First-principles data

vdW-DF-cx predicts that Na4InBr5 (I4/m) has a mass density of 3.51 g/cc and an energy above the convex hull of competing phases of 27 meV/atom. DFT-PBEsol gives gallium mononitride (GaN) (-0.75% biaxial strain in the (0001) plane) an atomic volume of 11.2 Å^3/atom. Experiment gives unstrained GaN (P63mc) a volume of 11.52 Å³/atom (diffraction). DFT-r2SCAN predicts that ThW2O8 (P422) has a mass density of 7.64 g/cc and a cohesive energy (E_coh) of 6.79 eV/atom. DFT-PBEsol gives LuThRh6 (Fm-3m) an atomic volume of 16.1 Å^3/atom. PBEsol+D3(BJ) predicts that aluminium nitride (AlN) has a theoretical bandgap of 4.18 eV. Experimentally, it has a band gap of 6.2 eV (wurtzite, 300 K, direct). DFT-PBEsol predicts that ThRu2Si2 (I4/mmm) has an atomic volume of 16.9 Å^3/atom. MEAM (force field) predicts that L12 PdCu3 (Pm-3m) has an atomic volume of 12.0 Å^3/atom. Experiment gives it a volume of 12.56 Å³/atom (diffraction). DFT-r2SCAN gives CsFeF4 (P4/mmm) a mass density of 4.35 g/cc, an energy above the convex hull of competing phases of -11 meV/atom and a cohesive energy (E_coh) of 4.31 eV/atom. DFT (LDA) predicts that strontium nitride chloride (Sr2NCl) (R-3m) has a compression modulus of 61 GPa. an optimally tuned hybrid with spin-orbit coupling gives ScTeI (Pmmn) a theoretical bandgap of 1.54 eV. DFT-r2SCAN gives SrGa2 (Imma) a mass density of 5.37 g/cc, an energy above the convex hull of competing phases of 49 meV/atom, a cohesive energy (E_coh) of 3.04 eV/atom and a density of states at the Fermi level of 0.15 per eV per atom. DFT-PBEsol predicts that CaIn2Te (P4/mmm) has a mass density of 5.64 g/cc and a density of states at the Fermi level of 0.22 per eV per atom.